DFT results

VASP (PBEsol with hybrid band edges) predicts that CuI doped to 10^16 cm⁻³ with lithium and grown at 150 °C with the anion chemical potential a fraction 0.8 of the way from the anion-poor to the anion-rich limit has a log10 of the holes per cm³ of 18.49, an acceptor level of 0.150 eV and a log10 of the compensating charge per cm³ of 15.51.

vdW-DF2 predicts that NaTl-type LiGa (-2% biaxial strain in the (001) plane) has a lowest optical phonon at the zone centre (negative if imaginary) of 147.6 cm⁻¹.

r2SCAN+rVV10 predicts that CaSiP₂ (I4̄2d, No. 122) has a density of 2.53 g/cm³, an energy above competing phases of 30 meV/atom and a cohesive energy of 4.33 eV/atom.

GGA-PBEsol gives Ti₃Ru₄B₃ (P6₃mc, No. 186) a volume of 11.8 Å³/atom.

As measured, YB6 (Pm-3m) has a plasma energy of 5.2 eV (by optical spectroscopy, on a single crystal). r2SCAN, from the optical spectrum gives yttrium hexaboride (Pm3̄m, No. 221) a plasma energy of the free electrons of 5.88 eV.

GGA-PBE gives rock salt scandium monoarsenide (remark: without LO-TO splitting) a highest zone-center phonon of 232 cm-1.

GGA-PBE gives YFe₄B₄ (P4₂/n, No. 86) a density of 6.41 g/cm³, an energy above competing phases of -51 meV/atom, a cohesive energy of 5.92 eV/atom and a states at Fermi level of 0.74 per eV per atom.

MACE-MPA-0 (machine-learned potential) gives MgCuO₂ (R3m, No. 160) (remark: without LO-TO splitting) a highest zone-center phonon of 530 cm-1.

r2SCAN+rVV10 predicts that CaNi3 (R-3m) has a formation energy of -0.10 eV/atom.

GGA-PBE gives Cs₂CuVTe₄ (Fddd, No. 70) a magnetic moment of 0.00 μB/atom.

HSEsol gives TlLaSe₂ (R3̄m, No. 166) a calculated least direct gap of 2.58 eV, a density of 6.69 g/cm³ and an energy above competing phases of 1 meV/atom.

r²SCAN gives K₂Ag₃BH₄ (P3m1, No. 156) (wavelength: 633, thickness: 10) a least plasma energy over polarisations of 0.43 eV, a width of the clear window above the lowest plasmon of 0.36 eV, a reflectance at 633 nm of 66 %, a plasmonic quality −ε1/ε2 at 633 nm of 3.80, a lightness L* of 85 and a redness a* of -2.

GGA-PBE gives W7Ta (Pm-3) (remark: doubtful) a density of states within about 0.2 eV of the Fermi level of 0.520 states/eV per atom.

r2SCAN+rVV10 gives CaGeSe2 (Pm) a density of 4.49 g/cm³, an energy above competing phases of 37 meV/atom and a cohesive energy of 4.17 eV/atom.

r2SCAN+D3 gives Hg₃Cl₂ (I4/mmm, No. 139) a density of 6.92 g/cm³ and an energy above competing phases of 90 meV/atom.

HSE gives AlBP2 (R3m) (+2% uniaxial strain along [11-20], other dimensions held) a calculated band gap of 1.16 eV.

r²SCAN gives yttrium oxide carbodiimide (P3̄m1, No. 164) a magnetic moment of 0.00 μB/atom.

HSE gives SnGeSe₂ (Pmn2₁, No. 31) a calculated least direct gap of 1.40 eV.

In the lab, AgBiTe2 (rocksalt (B1), Fm-3m) shows a band gap of 0.3 eV. HSE predicts that silver bismuth ditelluride (P3̄m1, No. 164) has a calculated least direct gap of 1.16 eV.

PBEsol with the coupling to phonons predicts that La₂ScMg (Fm3̄m, No. 225) has a Sommerfeld coefficient γ of 18.85 mJ/(mol K²).

GGA-PBEsol predicts that ScHfN2 (I41/amd) has a formation energy of -2.06 eV/atom.

G₀W₀@r2SCAN predicts that magnesium indium telluride (I4̄, No. 82) (start: r²SCAN) has a least direct gap by G0W0 from r2SCAN of 2.37 eV and an excess of the least direct gap over the band gap by G0W0 from r2SCAN of 0.00 eV.

HSE predicts that Cu₃TaTeSe₃ (R3m, No. 160) has a calculated least direct gap of 2.78 eV.

r²SCAN gives LiTi₂Al₃ (Cmmm, No. 65) a density of 3.22 g/cm³, an energy above competing phases of 44 meV/atom, a cohesive energy of 3.96 eV/atom and a states at Fermi level of 0.41 per eV per atom.